First-principles data

[r2SCAN with the RPA's correction] intermetallic LaZrPt (P4/nmm), neutral Zr vacancy (VZr): RPA-corrected zirconium vacancy formation energy = 2.67 eV
[HSE06] intermetallic Ca₅Bi₃ (P6₃/mcm), neutral Ca-on-Bi antisite defect (CaBi), 32-atom cell: mean density of states in a window of roughly ±0.4 eV centred on EF = 0.268 states/eV per atom
[GLLB-SC] Sr2SnS3F2 (Pnma), on the r2SCAN structure: theoretical lowest direct bandgap = 3.91 eV
[r2SCAN+rVV10 with HSE06 band edges] W₃Te₂Se₄ (P6̄m2), Cr substituting for W (CrW), site 1a at 0 0 0 (remark: further charges may be stable): spectral width of the emission at room temperature (e⁻ capture, initial q = +1) = 0.23 eV
[r2SCAN+rVV10 with HSE06 band edges] Re(0001) on SrMoO4(112) (scheelite structure): n-type Schottky barrier = 1.11 eV
[r2SCAN shifted to the HSE06 gap+SOC] barium bismuth tin sulfide BaBi₂SnS₆ (R3): ordinary refractive index at 589 nm = 3.65, nc(589 nm) = 3.91
[r2SCAN+rVV10] potassium silver lead bromide K₂AgPbBr₆ (P2₁/c): partial DOS of Ag 4d states at EF per eV and Ag atom = 0.32, partial DOS of Pb 6s states at EF per eV and Pb atom = 0.32, partial DOS of Pb 6p states at EF per eV and Pb atom = 0.037, partial DOS of Br 4p states at EF per eV and Br atom = 0.25
[r2SCAN] Sn/AlN (101̄0) metal-semiconductor junction: γ_int = 1.83 J/m^2
[r2SCAN+rVV10] TlSnPS₄(010) surface (Pna2₁), outermost layer Tl (out of TlPS), subsurface S, S, PS (out of TlPS), Sn, S, S, Sn, TlPS, S, S, S, S, TlPS and Sn: scalar surface stress ½ Tr f (positive if tensile) = 0.1 N/m
[r2SCAN] wurtzite GaP (P63mc): longitudinal acoustic velocity (polycrystalline average) = 6.331 km/s, transverse sound velocity vt of the polycrystalline aggregate = 3.750 km/s, Debye temperature from elastic wave velocities = 453.9 K [measured: GaP (F-43m): longitudinal speed of sound = 6.32 km/s (298 K), transverse speed of sound = 3.75 km/s; GaP (zincblende, F-43m): Debye temperature = 456 K]
[r2SCAN+D4] Lu₂GeI₂ (R3̄m): energy barrier for interlayer sliding = 0.84 meV Å⁻², sliding energy barrier (higher value if there are two interlayer gaps) = 0.84 meV Å⁻²
[r2SCAN+U+rVV10 shifted to the HSE06 gap] MnTiCl6 (P-31m): theoretical offset of the absorption onset above the band gap = 0.05 eV, absorption threshold for vertical transitions at α = 10 μm⁻¹ = 2.82 eV, direct absorption coefficient at 589 nm = 0.00 per μm, ideal solar cell efficiency for a 0.5 μm thick absorber with direct absorption only = 9.3 %
[r2SCAN+rVV10] MgCd3Se4 (P-43m): G = 15 GPa, tensile modulus = 41 GPa
[r2SCAN] intermetallic La₂Ga₃Al₃ (P6̄m2): formation energy per atom = -0.58 eV/atom
[r2SCAN] intermetallic Ca₂PdIn (P4/mmm): G = 20.9 GPa, tensile modulus = 54.7 GPa, negative ratio of transverse to axial strain = 0.31, theoretical density = 5.04 g/cm³, hydrostatic bulk modulus = 47.0 GPa, universal anisotropy factor AU = 1.6
[r2SCAN] titanium tantalum carbide Ti₃Ta₂C₄ (C2/m): elastic modulus c46 = 5.3 GPa
[r2SCAN] TlBi₃O₄I₂ (Amm2): mean Tl Bader volume = 27.7 Å^3, mean Bi Bader volume = 21.5 Å^3, mean O Bader volume = 14.1 Å^3, mean I Bader volume = 42.5 Å^3
[r2SCAN] intermetallic TiCuZnIn (Pmmm): elastic modulus c44 = 68.2 GPa, elastic modulus c55 = 73.1 GPa, elastic modulus c66 = 76.0 GPa
[r2SCAN+SOC] intermetallic CoPd₂ (I4/mmm): m_orb(Co) for M ∥ c = 0.104 μ_B, m_orb(Pd) for M ∥ c = 0.029 μ_B, mL(Co) with spins along the a direction = 0.076 μ_B
[r2SCAN] Cm(CN₂)F (Cmcm): formation energy per atom = -1.74 eV/atom
[r2SCAN+U] spinel cadmium iron oxide: cell parameter a = 8.733 angstrom [measured: a = 8.709 Å (powder, diffraction)]
[HSEsol] Sc2GaSb (Cmcm), -3.6% uniaxial strain along [001]: volume = 21.8 Å3/atom
[r2SCAN] intermetallic Y₄Ag (I4/mmm), neutral Y vacancy (VY) (4-fold site), 25-atom cell: average outward relaxation of the first-neighbor shell around the defect = 0.300 angstrom, maximum change in position of a host atom = 0.477 angstrom
[HSE06] Mg₂Cd₂S₃Se(010) surface (Cm), 6.2 Å film: theoretical band gap = 3.32 eV